Formula, Symmetry, Case, Theory, Remark, Result, experiment
Fe3Co, Cmmm, -, r2SCAN, -, site moments (Co) 2.04 μB, -
Ca4MgIn3, R-3m, -, r2SCAN, "metallic, and in good metals electrons carry most of the heat", bulk over shear modulus 1.58; longitudinal sound speed 4.12 km/s; transverse sound speed 2.41 km/s; mean sound speed 2.68 km/s; Debye temperature 260 K; minimum lattice thermal conductivity 0.53 W/(m K), -
VGe, P2_13, -, r2SCAN, -, bulk modulus 168 GPa, -
orthorhombic LaScO3, -, "V(La) center, optimal growth conditions for forming the defect", r2SCAN with HSE06 band edges, -, formation energy with Fermi level at valence band top (charge +3) 2.96 eV; formation energy with Fermi level at valence band top (charge +2) 3.11 eV; formation energy with Fermi level at valence band top (charge +1) 3.88 eV; formation energy with Fermi level at valence band top (charge 0) 5.25 eV; formation energy with Fermi level at valence band top (charge -1) 6.42 eV; formation energy with Fermi level at valence band top (charge -2) 7.35 eV, -
HfCoRh2, P4/mmm, -, r2SCAN, -, net magnetic moment 0.61 μB/atom, -
Ba2ZnAsP, Pmmn, -, r2SCAN+rVV10, -, field gradient Vzz (P) 4.88 ×10²¹ V/m²; field gradient's asymmetry (P) 0.02, -
BaCu2Te2, Fddd, -, r2SCAN+rVV10, -, mean electron effective mass 0.52 m_e, -
Cs2SnTe3, P-1, -, r2SCAN+rVV10, -, mean Bader basin volume (Cs) 41.9 Å³; mean Bader basin volume (Sn) 26.0 Å³; mean Bader basin volume (Te) 56.2 Å³, -
BaAuP, P2_13, -, r2SCAN+rVV10, -, mean Bader basin volume (Ba) 26.8 Å³; mean Bader basin volume (Au) 27.1 Å³; mean Bader basin volume (P) 22.6 Å³, -
K2PdS2, Immm, -, r2SCAN + SOC, "The undoped crystal's own electrons and holes change the coefficient by 10 μV/K or more up to 10¹⁸ per cm³ at 900 K, and the second set's often at heavier doping and lower temperature too. Those values hang on the gap, and on giving electrons and holes the same relaxation time. r2SCAN usually makes a gap too narrow. HSE06 gives these bands a gap of 2.24 eV", "undoped Seebeck coefficient (a, 900 K) -236 μV/K; undoped Seebeck coefficient (b, 900 K) -662 μV/K; undoped Seebeck coefficient (c, 900 K) 428 μV/K", -
Y4Ge, P-1, -, r2SCAN, -, net magnetic moment 0.00 μB/atom, -
SiO2, Pmmn, -, r2SCAN, -, volume 18.1 Å³/atom, SiO2 (P3221): volume 12.56 Å³/atom (diffraction)
Cs5P5Se12, P-4, -, r2SCAN+rVV10, -, mean electron effective mass 0.92 m_e, -
AlN, -, nearest-neighbor Ge(Al)–V(N) pair, r2SCAN, a lower state of Ge_Al–v_N(-3) may be missing, transition level above valence band (-2/-3) 4.17 eV, -
V12Si3As, Pmmm, -, r2SCAN, -, formation energy -0.52 eV/atom, -
Cs2NbF6, P-3m1, -, r2SCAN, -, rms displacement along one axis at 298 K (Cs) 0.143 Å; rms displacement along one axis at 298 K (Nb) 0.119 Å; rms displacement along one axis at 298 K (F) 0.171 Å, -
TiCuIn (010), Cmcm, terminated by TiIn over Cu, r2SCAN, -, work function 4.06 eV, -
Na3NpV2S6, C2/m, -, r2SCAN, -, electron mass (at 11° from [10−1]) 21 m_e, -
Fm-3m Al(111) on P63/m Ba4Ta2O9(0001), -, -, r2SCAN+rVV10, this method failed a lab check: work of separation, work of separation 0.225 J/m², -
BiZr2O2, I4/mmm, -, r2SCAN, -, unscreened plasma energy of free electrons 2.89 eV; least unscreened plasma energy over polarisations 1.83 eV; lowest plasmon 6.64 eV; interband onset 0.39 eV; sunlight absorbed by an opaque piece 59 %; daylight through a 10 nm film 38 %, -
La3WO6(BO3), P6_3, temperature: 600 K, r2SCAN, -, lattice thermal conductivity within one 100 nm grain (a) 0.94 W/(m K); lattice thermal conductivity within one 100 nm grain (b) 0.94 W/(m K); lattice thermal conductivity within one 100 nm grain (c) 1.1 W/(m K), -
C9H9NNaO7PS, P-1, -, r2SCAN+rVV10, -, mean Bader basin volume (Na) 8.8 Å³; mean Bader basin volume (C) 7.8 Å³; mean Bader basin volume (P) 4.8 Å³; mean Bader basin volume (O) 17.8 Å³; mean Bader basin volume (N) 10.6 Å³; mean Bader basin volume (H) 5.9 Å³, -
Tl2CuHgCl5, Cmc21, -, r2SCAN+rVV10, -, volume 25.7 Å³/atom, -
SrNi3Zn9, C2/m, -, r2SCAN, -, elastic constant (C11) 189 GPa; elastic constant (C12) 58.5 GPa; elastic constant (C13) 67.3 GPa; elastic constant (C22) 124 GPa; elastic constant (C23) 90.5 GPa; elastic constant (C33) 138 GPa, -
film of PrAlO3 (11-20) on CuGaS2 (110), -, -, r2SCAN+rVV10 with HSE06 band edges, 4f levels left out, valence offset (film less substrate) -2.78 eV; conduction offset (film less substrate) 0.476 eV, -
YNiSn, P-62m, -, r2SCAN, -, "electrons per atom (filled shells, Y 4d) 2.2; band centre from the Fermi level (filled shells, Y 4d) -2.30 eV; electrons per atom (filled shells, Ni 3d) 8.9; band centre from the Fermi level (filled shells, Ni 3d) -1.81 eV; electrons per atom (filled shells, Sn 5s) 1.3; band centre from the Fermi level (filled shells, Sn 5s) -7.89 eV", -
MgCu4Tl, F-43m, -, HSE06, -, lowest optical phonon at the zone centre (negative if imaginary) 81.35 cm⁻¹, -
Mg3ZnSn2O8, R-3m, -, rigid-ion Morse (force field), -, lowest optical phonon at the zone centre (negative if imaginary) 137.4 cm⁻¹, -
Cu3Au-type ZrPt3, -, -, r2SCAN, -, highest phonon energy 27 meV, -
WSiO5 (001), C2/c, "terminated by half a plane of SiO over O, from the bulk band edges", HSE06, -, surface ionization energy 9.84 eV, -
LiCrGe2O6, C2/c, -, HSE06, -, calculated band gap 4.59 eV, -
a-B0.7Nb0.3O1.8/4H-SiC heterojunction, -, -, r2SCAN with hybrid band edges, a learned potential made the glass, hole barrier 2.834 eV, -